Computed values

formula, symmetry, case, method, remark, result, lab value
LaCeO2Se, P3m1, -, DFT (r2SCAN), -, occupation n_4f per Ce atom 1.2; normalized first moment of the occupied Ce 4f projected density of states about the VBM -0.49 eV; occupation n_2p per O atom 4.7; normalized first moment of the occupied O 2p projected density of states about the VBM -4.56 eV; occupation n_4p per Se atom 4.6; normalized first moment of the occupied Se 4p projected density of states about the VBM -3.19 eV, -
orthorhombic chromium tantalate, Cmmm, -, r2SCAN+U, -, shear modulus 118 GPa; modulus of elasticity 304 GPa; Poisson coefficient 0.29; calculated density 7.57 g/cm³; bulk modulus of elasticity 232 GPa; elastic anisotropy (universal index) 1.9, "CrTaO4 (alloy, P42/mnm): shear modulus 107 GPa, Young's modulus 268 GPa, bulk modulus 181 GPa"
monoclinic CrMoVW2, P21/m, -, DFT (r2SCAN), -, unsigned quadrupole coupling constant (QCC) of Mo 0.883 MHz; highest-frequency Mo NQR line 0.254 MHz; chromium electric field gradient (Vzz) 0.48 ×10²¹ V/m²; Cr quadrupolar asymmetry parameter ηQ 0.10; unsigned quadrupole coupling constant (QCC) of Cr 1.76 MHz; highest-frequency Cr NQR line 0.881 MHz, -
monoclinic bismuth pyrotitanate, C2/m, -, r2SCAN shifted to the HSE06 gap, -, "photon energy hν at the 1 per micron onset of direct absorption 4.21 eV; calculated absorption threshold measured from the band-gap energy 0.35 eV; photon energy hν at the 10 per micron onset of direct absorption 4.34 eV; optical absorption coefficient for vertical transitions at a wavelength of 589 nm 0.00 per μm; ideal solar cell efficiency η (thickness L = 0.5 μm, direct absorption) 0.0 %", -
trigonal AlIn2NSb2, P3m1, under 2 GPa, DFT (r2SCAN), doubtful, basal-plane ρe-ph at 300 K 79.28 μΩ·cm; e-ph resistivity at 300 K (I ∥ c) 132.2 μΩ·cm; λ 0.349; electron MFP at 300 K 6.966 nm, -
monoclinic NpO6Rb2Sr2, C2/m, -, DFT (r2SCAN), -, energy separation to the next valence band of the same spin 0.95 eV; magnitude of the VBM offset between spin channels 0.86 eV, -
tetragonal CoPd2, I41/amd, -, DFT (r2SCAN), -, net magnetization 0.94 μB/atom, -
orthorhombic Ca3Cu2Ga9, Immm, -, DFT (r2SCAN), -, shear modulus 45.9 GPa; modulus of elasticity 112 GPa; calculated density 5.72 g/cm³; bulk modulus of elasticity 68.0 GPa, -